Computed values

As measured, Sr2GeN2 (P42/mbc) has a volume of 18.74 Å³/atom (diffraction). According to r2SCAN, at 300 K with vibrations, beta-Sr$_2$GeN$_2$ has a r2SCAN volume at 300 K including vibrational effects of 19.08 A^3/atom.
Measurements on Zr2Si (I4/mcm) find a volume of 19.39 Å³/atom (diffraction). At the r2SCAN, at 300 K with vibrations level, Zr2Si (space group I4/mcm) shows a r2SCAN volume at 300 K including vibrational effects of 19.55 A^3/atom.
According to r2SCAN, at 300 K with vibrations, Pm2Ag (space group P4/mmm) has a r2SCAN volume at 300 K including vibrational effects of 29.03 A^3/atom.